First-principles data

Compound & Space group & measured & Theory & Remark & Result \\
\hline
ringwoodite (magnesium orthosilicate) & - & highest zone-centre phonon = 834 cm⁻¹ (Raman) & DFT-PBEsol & without LO-TO splitting & highest-frequency Γ mode without LO–TO splitting 808 cm⁻¹ \\
Y2BC2 & #139 & - & DFT-r2SCAN & - & L* 67; CIELAB a* -1; b* value 13; C* value in CIELAB color space 13 \\
Hf2N2S & #194 & - & mBJ & - & hole conductivity effective mass (directional harmonic mean) 0.504 m_0 \\
Bi4Se3(0001)/TiSi(001) stack & - & - & r²SCAN+rVV10 & - & work per unit area to separate the interface into two free surfaces 0.869 J/m2; shortest nearest-neighbour distance across the interface 2.83 Å; contact potential difference 0.408 eV \\